We ran r2SCAN+rVV10 on IrTeF₇ (P2₁/c, No. 14) and found that its mean atomic volume is 14.9 Å³/atom. When In₂SiO₅ (Pnnm, No. 58) is calculated with HSE, the mean atomic volume is 14.3 Å³/atom. When FeCo5Ga4 (P4/mmm) is calculated with SevenNet-0 (machine-learned potential), the mean atomic volume is 11.9 Å³/atom. When Fr₂ZrS₃ (Cmcm, No. 63) is calculated with r2SCAN+rVV10, the mean atomic volume is 34.4 Å³/atom. When Ag₃NbF₈ (C222, No. 21) is calculated with r2SCAN+rVV10, the mean atomic volume is 18.6 Å³/atom. We ran HSE06+D3(BJ) on Hf₂ZrS₄Te₂ (P3m1, No. 156) (at 4 GPa) and found that its mean atomic volume is 21.7 Å³/atom. We ran r²SCAN on La8IrIn3 (P63mc) and found that its mean atomic volume is 32.1 Å³/atom. We ran optB88-vdW on SiO2 (I41/amd) and found that its mean atomic volume is 8.8 Å³/atom. As measured, SiO2 (P3121) has a volume of 12.62 Å³/atom (diffraction). When MgHg₄SSeTe₃ (Cm, No. 8) is calculated with GGA-PBEsol, the mean atomic volume is 30.7 Å³/atom. We ran PET-OMat-S (machine-learned potential) on post-perovskite MgGeO3 (Cmcm) (+1.5% uniaxial strain along [010]) and found that its mean atomic volume is 9.6 Å³/atom. Experimentally, unstrained MgGeO3 (C2/c) has a volume of 10.88 Å³/atom (293 K, diffraction). When AgAu₅Al₄ (Immm, No. 71) is calculated with r²SCAN, the mean atomic volume is 17.6 Å³/atom. When TiTaRh₅Pt (Pmm2, No. 25) is calculated with GGA-PBEsol, the mean atomic volume is 14.1 Å³/atom. We ran r²SCAN on SrAu₄ZnAl₂ (R3̄m, No. 166) and found that its mean atomic volume is 19.7 Å³/atom. When Ca₂Ir₁₂P₇ (P3̄, No. 147) is calculated with r²SCAN, the mean atomic volume is 14.7 Å³/atom. When HfTiWC₂ (R3m, No. 160) is calculated with GGA-PBEsol, the mean atomic volume is 12.3 Å³/atom. When BeCd₅S₆ (P3m1, No. 156) is calculated with HSE, the mean atomic volume is 23.7 Å³/atom. When LaNi₂P₂ (I4/mmm, No. 139) is calculated with MACE-MPA-0 (machine-learned potential), the mean atomic volume is 15.3 Å³/atom. In the lab, it shows a volume of 15.47 Å³/atom (diffraction). When K₄PaTa₃O₁₂ (Im3̄m, No. 229) is calculated with r²SCAN, the mean atomic volume is 13.6 Å³/atom. We ran r²SCAN on CaMgAl (Imma, No. 74) and found that its mean atomic volume is 24.3 Å³/atom. We ran r2SCAN+rVV10 on K2TcBrCl5 (I4mm) and found that its mean atomic volume is 26.4 Å³/atom. We ran r2SCAN+D3(BJ) on Freon 12 (Fdd2, No. 43) and found that its mean atomic volume is 19.5 Å³/atom. When CaMn(SO₄)₂ (P3̄m1, No. 164) is calculated with r2SCAN+U, the mean atomic volume is 13.0 Å³/atom. When K2PtCl6-type Rb₂WCl₆ is calculated with MACE-MPA-0 (machine-learned potential), the mean atomic volume is 30.4 Å³/atom. As measured, Rb2WCl6 (Fm-3m) has a volume of 27.42 Å³/atom (293 K, diffraction). When TiMnRhPb (F-43m) is calculated with optB88-vdW, the mean atomic volume is 15.6 Å³/atom. When Sc2SiTe (Cmcm) is calculated with r²SCAN, the mean atomic volume is 22.1 Å³/atom. We ran r²SCAN on Ca₂Rh₄GeSb₃ (P4̄m2, No. 115) and found that its mean atomic volume is 20.3 Å³/atom. We ran r²SCAN on BaPbBO₃Br (P3, No. 143) (+2.4% biaxial strain in the (0001) plane) and found that its mean atomic volume is 23.7 Å³/atom. When GeW₆O₁₄ (P3, No. 143) is calculated with r2SCAN+U, the mean atomic volume is 10.7 Å³/atom. When TiCu₂Au (F4̄3m, No. 216) is calculated with r²SCAN, the mean atomic volume is 14.2 Å³/atom. When β-gallium sesquioxide (C2/m, No. 12) is calculated with PET-OMat-S (machine-learned potential), the mean atomic volume is 11.0 Å³/atom. Measurements on Ga2O3 (C2/m) find a volume of 10.44 Å³/atom (273 K, diffraction). We ran r²SCAN on U₃Si₂C₂ (I4/mmm, No. 139) and found that its mean atomic volume is 17.0 Å³/atom. We ran MACE-MPA-0 (machine-learned potential) on FeCo₂Ge (P4/mmm, No. 123) and found that its mean atomic volume is 11.7 Å³/atom.